MgCaSe2 [R3m]
functional: optB88-vdW
remark: doubtful
reciprocal of the direction-averaged inverse hole effective mass: 1.298 m0

triclinic C₂₀H₁₈B₂N₂O₁₂ [P-1]
functional: r²SCAN+rVV10
avg. Bader charge (C): 0.38 e
avg. Bader charge (H): 0.35 e
avg. Bader charge (B): 2.32 e
avg. Bader charge (O): -1.32 e
avg. Bader charge (N): -1.38 e

monoclinic hafnium dioxide [P2₁/c], interstitial lithium next to a carbon substitutional on oxygen
functional: r²SCAN
remark: the host may rearrange around C_O–Li_i(+7); C_O–Li_i(+7) may not be converged
metastable (6+/7+) defect level above the top of the valence band: 1.81 eV

tetragonal Cs₂Sr₂AsSb [P4mm]
functional: r²SCAN
unit cell dimension a: 5.592 Å
unit cell dimension c: 8.623 Å

Cr4Mn6AlIn [P4/mmm], 1 + 1 superlattice
functional: GGA-PBEsol
cell volume per atom: 11.7 A^3/atom

orthorhombic elemental iodine
functional: GGA-PBEsol
cell volume per atom: 39.7 A^3/atom
expt.: volume = 42.63 Å³/atom (diffraction)

rhombohedral zirconium(I) chloride [R-3m], n-type carriers
functional: HSE06 + SOC
thermopower at 300 K for a doping level of 1e+18 cm⁻³: -30 uV/K
thermopower at 300 K for a doping level of 1e+19 cm⁻³: -32 uV/K
thermopower at 300 K for a doping level of 1e+20 cm⁻³: -42 uV/K
thermopower at 300 K for a doping level of 1e+21 cm⁻³: -63 uV/K

trigonal Sm₂O₂(CN₂) [P-3m1], nitrogen self-interstitial
functional: HSE
remark: further charges may be stable; 4f levels left out
(1-/0) defect level above the top of the valence band: 2.40 eV
(1-/0) defect level below the bottom of the conduction band: 2.65 eV
(2-/1-) defect level above the top of the valence band: 3.48 eV
(2-/1-) defect level below the bottom of the conduction band: 1.57 eV
(3-/2-) defect level above the top of the valence band: 3.52 eV
(3-/2-) defect level below the bottom of the conduction band: 1.53 eV

monoclinic K₂Ga₂As₂O [C2/m]
functional: r²SCAN
hole eff. mass (b direction): 0.20 m0
hole effective mass mh* at 15° from [100]: 3.8 m0
hole effective mass at 15° from the normal to the ab plane: 8.4 m0

tetragonal CaPt₂Sb₂ [P4/nmm]
functional: MS-PBEl
mean density of states in a window of roughly ±0.4 eV centred on EF: 0.456 states/eV per atom

monoclinic Tb₃ONSe₂ [C2/m], fluorine substitutional on oxygen, growth conditions giving the lowest defect formation energy
functional: r²SCAN with HSE06 band edges
remark: further charges may be stable
midgap formation energy: -0.92 eV

orthorhombic CaNiGe₂ [Cmcm], neutral vacancy on the nickel sublattice, Ni-rich growth conditions
functional: r²SCAN
formation enthalpy: 1.23 eV

orthorhombic SrRh₂Ge [Cmcm]
functional: r²SCAN
400–700 nm absorption cross section per volume of a sphere in water in the small-particle limit: 17 μm²/μm³
700–1350 nm absorption cross section per volume of a sphere in water in the small-particle limit: 5.4 μm²/μm³

tetragonal NaCu₄Cd₇(101) slab [P4/mbm]
functional: GGA-PBEsol
workfunction: 3.92 eV

monoclinic Sr₂Al₂GeO₇ [P2₁]
functional: r²SCAN
remark: signs depend on the cell's orientation
clamped-ion electro-optic coefficient r43: 0.11 pm/V
clamped-ion electro-optic coefficient r12: -0.06 pm/V
clamped-ion electro-optic coefficient r41: -0.11 pm/V
clamped-ion electro-optic coefficient r22: -0.17 pm/V
clamped-ion electro-optic coefficient r52: -0.11 pm/V
clamped-ion electro-optic coefficient r63: -0.11 pm/V

Sr3Ga3SbSi2O14 [P321], at 600 K
functional: r²SCAN
frequency below which phonons contribute 50% of κL in 100 nm grains: 70 1/cm
frequency below which phonons contribute 90% of κL in 100 nm grains: 453 1/cm

triclinic Ti₆VO₁₂ [P-1]
functional: r²SCAN+U
stiffness coefficient c45: 21.4 GPa
stiffness coefficient c46: 4.9 GPa
stiffness coefficient c56: 4.4 GPa

YPS4 [C2/m]
functional: r²SCAN+rVV10
stacking period per layer in the parent crystal: 6.24 Å
nearest atom-pair distance across the interlayer gap: 3.55 Å

tetragonal barium tungsten oxide
functional: r²SCAN
remark: without LO-TO splitting
highest-frequency Γ mode without LO–TO splitting: 938 1/cm
expt.: highest zone-centre phonon = 925 cm⁻¹ (spontaneous Raman)

double perovskite LiLa₂TaO₆
functional: r²SCAN
heat of formation: -3.39 eV atom⁻¹

rhombohedral CaSnCl₆ [R-3]
functional: GGA-PBEsol
C33: 41.81 GPa
C44: 18.68 GPa
VRH Poisson's ratio: 0.253
polycrystalline P-wave velocity: 3.515 km/s
vt (polycrystal): 2.023 km/s
θD from elastic constants: 226.0 K

tetragonal ZnGaAlTe₄ [I-4]
functional: r²SCAN+rVV10
main component Vzz of the EFG tensor at Te: -27.1 ×10²¹ V/m²
asymmetry parameter of the electric field gradient at Te: 0.63

tetragonal Nb₄Cr [I4/m]
functional: GGA-PBEsol
mass density: 8.646 g/cm3
mean nearest-neighbor separation: 2.703 Å
unit cell dimension a: 7.160 Å
unit cell dimension c: 3.174 Å
mean distance between the niobium site and the 14 closest atoms: 2.954 Å

ZrCu2Ga [Fm-3m]
functional: optB88-vdW
heat of formation: -0.28 eV atom⁻¹

cubic cuprous nitride [Pm-3m]
functional: r²SCAN
cell volume per atom: 13.6 A^3/atom
expt.: volume = 13.87 Å³/atom (diffraction)

orthorhombic PbCdSn₂TeSe₃ [Pmmm]
functional: r²SCAN
mass density: 6.851 g/cm3
mean nearest-neighbor separation: 2.980 Å
unit cell dimension a: 4.298 Å
b: 6.052 Å
unit cell dimension c: 8.587 Å
average bond length from Se to its 6 closest atoms: 3.024 Å

monoclinic Li₃La₂CeS₆ [C2/m]
functional: r²SCAN
magnetization: 0.042 T

beta-YDS [C2/m], XPS O 1s signal, reference: IrO2, in space group 136
functional: r²SCAN
core-level binding energy referenced to the VBM: 528.61 eV
core-level shift: -1.39 eV
initial-state CLS: -3.97 eV
core-level shift due to final-state effects: 2.58 eV

Mn2AtBr3 [P-3m1]
functional: r²SCAN+U+rVV10
computed band gap: 2.82 eV

Ba3V2S7 [P63]
functional: r²SCAN+rVV10
mass density: 3.86 g/cm3

CaIrCuSi2 [I-4m2]
functional: r²SCAN
mean atoms-in-molecules (AIM) basin volume for Ca: 12.7 Å³
mean atoms-in-molecules (AIM) basin volume for Ir: 24.6 Å³
mean atoms-in-molecules (AIM) basin volume for Cu: 13.8 Å³
mean atoms-in-molecules (AIM) basin volume for Si: 15.5 Å³

monoclinic SrCa(CO₃)₂ [C2/c]
functional: r²SCAN shifted to the HSE06 gap
E_onset (direct absorption, α = 1/μm): 7.42 eV
computed offset of the absorption onset above the band gap: 0.68 eV
E_onset (direct absorption, α = 10/μm): 8.26 eV
direct optical absorption coefficient α at λ = 589 nm: 0.00 per μm
ideal solar conversion efficiency of a 0.5 micron thick PV cell without phonon-assisted absorption: 0.0 %